{"formula": "cesium pertechnetate (CsTcO4)", "sg": "Pnma", "xc": "DFT-r2SCAN", "remark": "without LO-TO splitting", "highest optical phonon frequency at Γ [cm-1]": 961}
{"formula": "TiScPbBaO6", "sg": "F-43m", "xc": "SevenNet-l3i5 (machine-learned potential)", "remark": "without LO-TO splitting", "highest optical phonon frequency at Γ [cm-1]": 734}
{"formula": "TaAuO3", "sg": "R-3c", "xc": "DFT-HSE06", "remark": "without LO-TO splitting", "highest optical phonon frequency at Γ [cm-1]": 902}
{"formula": "Sn2AgBr5", "sg": "C2/c", "xc": "DFT-PBEsol", "remark": "without LO-TO splitting", "highest optical phonon frequency at Γ [cm-1]": 149}
{"formula": "Mg2Si", "sg": "Fm-3m", "case": "+1% biaxial strain in the (111) plane", "xc": "SevenNet-0+D3(BJ) (machine-learned potential)", "remark": "without LO-TO splitting", "highest optical phonon frequency at Γ [cm-1]": 257, "experiment": "unstrained Mg2Si (Fm-3m): highest zone-centre phonon = 266.9 cm⁻¹ (300 K, infrared-active TO mode)"}
{"formula": "GaAl3Ta4Zr4", "sg": "Amm2", "xc": "PET-OMAD-S (machine-learned potential)", "remark": "without LO-TO splitting", "highest optical phonon frequency at Γ [cm-1]": 339}
{"formula": "CdZnGe2Sb4", "sg": "I-4", "case": "on the lattice of CdZnSn2Sb4", "xc": "DFT-r2SCAN", "remark": "without LO-TO splitting", "highest optical phonon frequency at Γ [cm-1]": 194}
{"formula": "Pt4WHf", "sg": "Pmmm", "xc": "DFT-HSE06", "remark": "without LO-TO splitting", "highest optical phonon frequency at Γ [cm-1]": 187}
{"formula": "InAl3As2Sb2", "sg": "R3m", "case": "at 6 GPa", "xc": "PET-OMAD-S (machine-learned potential)", "remark": "without LO-TO splitting", "highest optical phonon frequency at Γ [cm-1]": 389}
{"formula": "In4AuAg", "sg": "P4/mmm", "xc": "DFT-PBEsol", "remark": "without LO-TO splitting", "highest optical phonon frequency at Γ [cm-1]": 151}
{"formula": "GaCsS2-mC16", "xc": "DFT-r2SCAN", "remark": "without LO-TO splitting", "highest optical phonon frequency at Γ [cm-1]": 390}
{"formula": "Ga2SiSe", "sg": "I-42d", "xc": "r2SCANh", "remark": "without LO-TO splitting", "highest optical phonon frequency at Γ [cm-1]": 418}
{"formula": "Au4Tl2S3", "sg": "Pmmn", "xc": "DFT-r2SCAN", "remark": "without LO-TO splitting", "highest optical phonon frequency at Γ [cm-1]": 364}
{"formula": "ordered In0.8Ga0.2Sb", "sg": "I-4", "xc": "DFT-PBEsol", "remark": "without LO-TO splitting", "highest optical phonon frequency at Γ [cm-1]": 200}
{"formula": "GeSi3C4", "sg": "P-4m2", "case": "+3% uniaxial strain along [001], other dimensions held", "xc": "DFT-PBEsol", "remark": "without LO-TO splitting", "highest optical phonon frequency at Γ [cm-1]": 866}
{"formula": "AlCuRu", "sg": "Cmcm", "xc": "DFT-r2SCAN", "remark": "without LO-TO splitting", "highest optical phonon frequency at Γ [cm-1]": 399}
{"formula": "ordered Ba2Si0.5Ge0.5", "sg": "R-3m", "xc": "DFT (LDA)", "remark": "without LO-TO splitting", "highest optical phonon frequency at Γ [cm-1]": 192}
{"formula": "PdGeSi", "sg": "I4mm", "xc": "PET-OMat-S (machine-learned potential)", "remark": "without LO-TO splitting", "highest optical phonon frequency at Γ [cm-1]": 245}
{"formula": "RuZrSb", "sg": "F-43m", "xc": "DFT-r2SCAN", "remark": "without LO-TO splitting", "highest optical phonon frequency at Γ [cm-1]": 185}
{"formula": "In2Al2NP3", "sg": "Pmm2", "xc": "DFT-HSE06", "remark": "without LO-TO splitting", "highest optical phonon frequency at Γ [cm-1]": 649}
{"formula": "CuSe2Br", "sg": "P21/c", "xc": "r2SCAN+rVV10", "remark": "without LO-TO splitting", "highest optical phonon frequency at Γ [cm-1]": 278}
{"formula": "InCo", "sg": "Pm-3m", "case": "in the RhIn lattice", "xc": "DFT-PBEsol", "remark": "without LO-TO splitting", "highest optical phonon frequency at Γ [cm-1]": 159}
{"formula": "KCsH2I4", "sg": "I422", "case": "P = 1 GPa", "xc": "DFT-PBEsol", "remark": "without LO-TO splitting", "highest optical phonon frequency at Γ [cm-1]": 943}
{"formula": "MgPt3", "sg": "Cmmm", "xc": "DFT-PBEsol", "remark": "without LO-TO splitting", "highest optical phonon frequency at Γ [cm-1]": 283}